DFT results

Q: What does DFT (LDA) give for Ga₅P₄Sb (#44)?
A: The volume is 21.1 Å³ per atom.

Q: What does DFT-PBEsol give for Fe2Co2PtNi (P6mm) (1 + 1 superlattice)?
A: The volume is 11.6 Å³ per atom.

Q: What does DFT-r2SCAN give for LaSc3Ag2 (P4/mmm)?
A: The volume is 23.5 Å³ per atom.

Q: What does rVV10 give for C10H24P2O4 (C2/m) (-2% uniaxial strain along [001])?
A: The volume is 9.3 Å³ per atom.

Task: estimate the DFT-HSE06 result for beta-plumbic oxide (#136) (+1.5% uniaxial strain along [100]).
Answer: volume 13.9 Å³ per atom
In the lab, unstrained PbO2 (P42/mnm) shows a volume of 13.87 Å³/atom (diffraction).

Q: What does SevenNet-l3i5 (machine-learned potential) give for YCuS₂ (#62)?
A: The volume is 20.9 Å³ per atom.
Measurements on it find a volume of 21.06 Å³/atom (diffraction).

Task: estimate the r²SCAN+U result for Na₂AgCrCl₆ (#14).
Answer: volume 21.9 Å³ per atom

Task: estimate the DFT-PBEsol result for Mg3Y2Au2 (Cmmm).
Answer: volume 23.5 Å³ per atom

Task: estimate the DFT-r2SCAN result for Pd2Ta5N4 (P63/mmc).
Answer: volume 12.2 Å³ per atom

Q: What does DFT-r2SCAN give for ScAgGa (#187)?
A: The volume is 18.4 Å³ per atom.

Task: estimate the PET-OMat-S (machine-learned potential) result for BaVS3 (Pm-3m).
Answer: volume 21.5 Å³ per atom
As measured, BaVS3 (P63/mmc) has a volume of 21.97 Å³/atom (diffraction).

Q: What does PET-MAD-S 1.6 (machine-learned potential) give for SrCaMgP₂ (#36)?
A: The volume is 24.9 Å³ per atom.

Q: What does r²SCAN+rVV10 give for BaAuUTe₃ (#63)?
A: The volume is 32.6 Å³ per atom.

Task: estimate the DFT-PBEsol result for ScSeS (#2).
Answer: volume 20.4 Å³ per atom

Task: estimate the DFT-r2SCAN result for Ca₃Rh₂Zn₃ (#63).
Answer: volume 21.1 Å³ per atom

Q: What does r²SCAN+D3(BJ) give for BiSb₃S₂Se₂Te₂ (#6) (-2.4% uniaxial strain along [100])?
A: The volume is 28.8 Å³ per atom.

Q: What does r²SCAN+rVV10 give for KSrLaBr6 (P-31c)?
A: The volume is 38.7 Å³ per atom.

Task: estimate the r²SCAN+rVV10 result for BeZrTe (#65).
Answer: volume 22.3 Å³ per atom

Task: estimate the HSE06+D3 result for delafossite PdCrO₂.
Answer: volume 10.9 Å³ per atom

Task: estimate the r²SCAN+rVV10 result for Tl₆SeS₂ (#157).
Answer: volume 29.5 Å³ per atom

Task: estimate the DFT-PBEsol result for CsRb3P2I10 (Pmm2).
Answer: volume 43.4 Å³ per atom

Q: What does SevenNet-0 (machine-learned potential) give for Cr₂FeAl (#47)?
A: The volume is 11.6 Å³ per atom.

Task: estimate the DFT-r2SCAN result for LiTi₃N₄ (#65).
Answer: volume 9.3 Å³ per atom

Q: What does DFT-r2SCAN give for Ti4IrGa (C2/m)?
A: The volume is 15.8 Å³ per atom.

Q: What does r²SCAN+U give for Y₂NiTiO₆ (#146)?
A: The volume is 11.6 Å³ per atom.

Q: What does DFT-r2SCAN give for KMo2O6F (C2/c)?
A: The volume is 13.8 Å³ per atom.

Task: estimate the DFT-HSE06 result for Ti₂IrSi₂ (#71).
Answer: volume 14.6 Å³ per atom

Q: What does PET-MAD-S 1.6 (machine-learned potential) give for AlB₃PNAs₂ (#8)?
A: The volume is 12.7 Å³ per atom.

Task: estimate the MACE-MPA-0+D3(BJ) (machine-learned potential) result for BaSrS₂O₈ (#148).
Answer: volume 14.8 Å³ per atom

Q: What does GFN1-xTB (tight binding) give for NbSe2 (P63/mmc) (-3% uniaxial strain along [1-100])?
A: The volume is 17.1 Å³ per atom.
When unstrained NbSe2 (P-6m2) is measured, the volume is 21.56 Å³/atom (diffraction).

Q: What does PET-OMat-S (machine-learned potential) give for LiTlS (#156)?
A: The volume is 25.5 Å³ per atom.

Task: estimate the PET-OMat-S+D3(BJ) (machine-learned potential) result for laitakarite (Bi₄Se₃) (-2.4% uniaxial strain along [0001]).
Answer: volume 29.7 Å³ per atom
In experiments on unstrained Bi4Se3 (R-3m), the volume is 30.08 Å³/atom (diffraction).